DFT results

1. VRuAs (F-43m), electrons: HSE06 with spin–orbit coupling thermopower at 600 K for a doping level of 1e+18 cm⁻³ -718 μV/K, thermopower at 600 K for a doping level of 1e+19 cm⁻³ -520 μV/K, thermopower at 600 K for a doping level of 1e+20 cm⁻³ -326 μV/K, thermopower at 600 K for a doping level of 1e+21 cm⁻³ -161 μV/K
2. Ir$_{3}$Co (I4/mmm): r2SCAN relative change in magnetic moment per unit volumetric strain, (dM/M)/(dV/V) 0.70, K 320 GPa
3. 1T'-tantalum ditelluride (C2/m): r2SCAN net transport spin polarization along the majority-spin direction 0.00 %, smallest unscreened plasma frequency for any polarisation direction 1.45 eV, ħω_p (largest principal component) 3.53 eV, electron mean free path–resistivity product λρ_0 38.1 10⁻¹⁶ Ω m², best-axis resistivity scaling figure of merit ρ$_{0}$ × λ 18.4 10⁻¹⁶ Ω m², ρ × λ (worst-case axis) 84.1 10⁻¹⁶ Ω m²
4. Ca2NiSn8 (P4/mmm): r2SCAN (remark: metallic, and in good metals electrons carry most of the heat) ratio of bulk modulus to shear modulus 2.80, longitudinal speed of sound 3.53 km s⁻¹, S-wave velocity V$_{S}$ 1.74 km s⁻¹, Debye velocity 1.95 km s⁻¹, Debye temperature (Θ$_{D}$) 199 K, minimum lattice thermal conductivity κ$_{min}$ 0.46 W/m-K
5. AlCu (P6/mmm), +1.2% uniaxial strain along [1-100]: HSE06 volume per atom 15.2 Å³ per atom [observed: unstrained AlCu (C2/m): volume = 14.03 Å³/atom (diffraction)]
6. Ag$_{2}$BaGeSSe$_{3}$ (P1), +2% uniaxial strain along [100]: PBEsol lowest ω$_{opt}$(Γ) (< 0 if imaginary) 30.93 cm-1
7. α-molybdenum ditelluride, p-type transport: r2SCAN with spin–orbit coupling (remark: The undoped crystal's own electrons and holes change the coefficient by 10 μV/K or more up to 10¹⁹ per cm³ at 900 K, and the second set's often at heavier doping and lower temperature too. Those values, of which some even have their sign reversed, hang on the gap, and on giving electrons and holes the same relaxation time. r2SCAN usually makes a gap too narrow. HSE06 gives these bands a gap of 1.15 eV) maximum S²σ/τ at 300 K 12 ×10¹⁰ W/(m K² s), maximum S²σ/τ at 600 K 28 ×10¹⁰ W/(m K² s), maximum S²σ/τ at 900 K 48 ×10¹⁰ W/(m K² s)
8. rubidium potassium technetium oxide (Rb3KTc2O8) (P-3m1): r2SCAN 300 K effective density of valence-band states N$_{V}$ 2.7e+20 per cm³, energy offset ΔE to the next same-spin valence band 0.01 eV